Pt₂Bi₃Te (P3m1) was studied in r2SCAN, where its density equals 11.66 g/cm³, its energy above competing phases equals 30 meV/atom, its cohesive energy equals 3.70 eV/atom and its states at Fermi level equals 0.50 per eV per atom.
Within r2SCAN, LuRh₆SbAs₃ (P6̄m2) is found to have a density of 10.67 g/cm³, an energy above competing phases of 34 meV/atom, a cohesive energy of 5.05 eV/atom and a states at Fermi level of 0.52 per eV per atom.
Sr₂NbMoO₆ (I4/m) was studied in r2SCAN, where its density equals 5.89 g/cm³, its energy above competing phases equals -1 meV/atom and its cohesive energy equals 6.19 eV/atom.
Mn₂VO₄ (Cm) was studied in r2SCAN, where its density equals 4.84 g/cm³, its energy above competing phases equals 64 meV/atom, its cohesive energy equals 5.43 eV/atom and its states at Fermi level equals 0.11 per eV per atom.
Within PBE, Mg5B14 (P6/mmm) is found to have a density of 2.67 g/cm³, an energy above competing phases of 67 meV/atom, a cohesive energy of 5.07 eV/atom and a states at Fermi level of 0.12 per eV per atom.
Within r2SCAN, B1 HoSe is found to have a density of 8.75 g/cm³, an energy above competing phases of 8 meV/atom and a states at Fermi level of 0.46 per eV per atom.
Within r²SCAN+rVV10, PbNbS₂ (P6₃/mmc) is found to have a density of 6.97 g/cm³, an energy above competing phases of -32 meV/atom, a cohesive energy of 5.07 eV/atom and a states at Fermi level of 0.27 per eV per atom.
Within r2SCAN, Pt₇Cu (Fm3̄m) is found to have a density of 19.96 g/cm³, a cohesive energy of 5.54 eV/atom and a states at Fermi level of 1.16 per eV per atom. When it is measured, the density is 19.958 g/cm³ (kitagohaite, Ca7Ge type, calculated from X-ray cell).
Within r2SCAN, Ag2CO3 (P21/m) is found to have a density of 6.10 g/cm³, an energy above competing phases of -83 meV/atom and a cohesive energy of 4.50 eV/atom. Measurements on it find a density of 6.08 g/cm³ (298 K).
Li₂Mn₃O₄ (R3̄m) was studied in r2SCAN, where its density equals 4.56 g/cm³ and its cohesive energy equals 4.59 eV/atom.
Within r²SCAN+rVV10, MnSnO₃ (R3c) is found to have a density of 6.33 g/cm³, an energy above competing phases of 37 meV/atom and a cohesive energy of 5.03 eV/atom.
Tl₃BiAu₂Te₄ (C2/m) was studied in r²SCAN+rVV10, where its density equals 9.33 g/cm³ and its cohesive energy equals 2.92 eV/atom.
LaNi₂P₂ (I4/mmm) was studied in PBEsol, where its density equals 7.086 g/cm³, its mean distance to the nearest neighbour equals 2.438 Å, its lattice constant a equals 3.959 Å, its lattice constant c equals 9.517 Å and its mean distance from the La site to its 16 nearest neighbours equals 3.079 Å. Experiment gives LaNi2P2 (I4/mmm) a = 4.014, c = 9.647 Å (room-temperature powder XRD).
CsLa₂CuTeS₃ (Cmcm) was studied in r2SCAN, where its density equals 4.83 g/cm³, its energy above competing phases equals 4 meV/atom and its cohesive energy equals 4.79 eV/atom.
Within r²SCAN+rVV10, Cs2HgPdBr6 (I4/mmm) is found to have a density of 5.26 g/cm³, an energy above competing phases of -12 meV/atom and a cohesive energy of 2.73 eV/atom.
Ba2PtBi4 (Amm2) was studied in r2SCAN, where its density equals 9.07 g/cm³, its energy above competing phases equals 39 meV/atom, its cohesive energy equals 3.43 eV/atom and its states at Fermi level equals 0.45 per eV per atom.
Within r2SCAN, Ba2BN2H3 (P3m1) is found to have a density of 3.49 g/cm³, an energy above competing phases of 197 meV/atom and a cohesive energy of 4.05 eV/atom.
Within r²SCAN+D4, C5H7S2Cl (P21/m) is found to have a density of 1.61 g/cm³ and an energy above competing phases of 81 meV/atom.
BNO₄ (I4̄) was studied in PBEsol, where its density equals 3.064 g/cm³, its mean distance to the nearest neighbour equals 1.392 Å, its lattice constant a equals 4.005 Å, its lattice constant c equals 6.000 Å and its mean distance from the N site to its 4 nearest neighbours equals 1.375 Å.
Tl₅Fe₃O₇ (P1) was studied in r2SCAN, where its density equals 7.23 g/cm³ and its cohesive energy equals 4.10 eV/atom.
TlCuTe₂ (I4̄2d) was studied in r²SCAN+rVV10, where its density equals 7.04 g/cm³, its energy above competing phases equals 44 meV/atom, its cohesive energy equals 3.01 eV/atom and its states at Fermi level equals 0.05 per eV per atom.
Within r2SCAN, Sr₂Ir₅B₄ (Fmmm) is found to have a density of 12.34 g/cm³, an energy above competing phases of 13 meV/atom, a cohesive energy of 6.46 eV/atom and a states at Fermi level of 0.37 per eV per atom.
Mo₄CoSiB₂ (I4/mcm) was studied in r2SCAN, where its density equals 8.56 g/cm³, its cohesive energy equals 5.89 eV/atom and its states at Fermi level equals 0.669 per eV per atom.
Ga₂O₂Se (Cmc2₁) was studied in r²SCAN+D4, where its density equals 5.07 g/cm³.